Compound; Symmetry; System; Theory; Remark; Electronic heat capacity coefficient γ [mJ/(mol K²)]; lab value
NiCo2Ir2ZnGa2; P4mm; -; PBEsol+DMFT; -; 51.016; -
Ni4CuSe8; F-43m; -; PBEsol+DMFT; -; 23.41; -
LaNi2P2; I4/mmm; biaxial ε∥ = +2%, (001) plane; PBEsol+DMFT; -; 5.105; LaNi2P2 (I4/mmm): Sommerfeld coefficient 7.4 mJ/(mol K²) (at low temperatures, from the heat capacity, on a polycrystal)
NbZn2Ga; P4/mmm; -; PBEsol+DMFT; -; 2.176; -
CuAl2-type FeGe2; -; P = 6 GPa; PBEsol+DMFT; -; 27.399; -
TaNbPd; P4/nmm; -; PBEsol+DMFT; -; 5.481; -
LaFeC2; Cc; on the lattice of CeFeC2; PBEsol+DMFT; -; 12.020; -
Rh8Co(001) slab; I4/mmm; 3.7 Å thick; PBEsol+DMFT; not the ground state; 146.43; -
TiMn2Al; P4/mmm; -; PBEsol+DMFT; -; 50.24; -
Co2NiCu; R3m; (11-20) surface, 3.7 Å film; PBEsol+DMFT; -; 144.20; -
Ir3RuO8; Immm; +3% strain applied along the [100] axis; PBEsol+DMFT; -; 18.72; -
hexagonal TiB2; -; biaxial ε∥ = -1.2%, (10-10) plane; PBEsol+DMFT; -; 1.086; unstrained TiB2 (P6/mmm): Sommerfeld coefficient 1.08 mJ/(mol K²)
CoIn4Cu5; P3m1; -; PBEsol+DMFT; -; 54.26; -
C54 TiSi2; Fddd; biaxial ε∥ = -0.8%, (100) plane; PBEsol+DMFT; -; 2.862; unstrained TiSi2 (face-centred orthorhombic, Fddd): Sommerfeld coefficient 3.36 mJ/(mol K²) (single crystal, low-temperature heat capacity)
V2Se3; R-3c; -; PBEsol+DMFT; not the ground state; 27.545; -
fluorite-type CoSi2; Fm-3m; biaxial ε∥ = +1%, (001) plane; PBEsol+DMFT; -; 2.643; unstrained CoSi2 (Fm-3m): Sommerfeld coefficient 3.69 mJ/(mol K²) (low-temperature specific heat)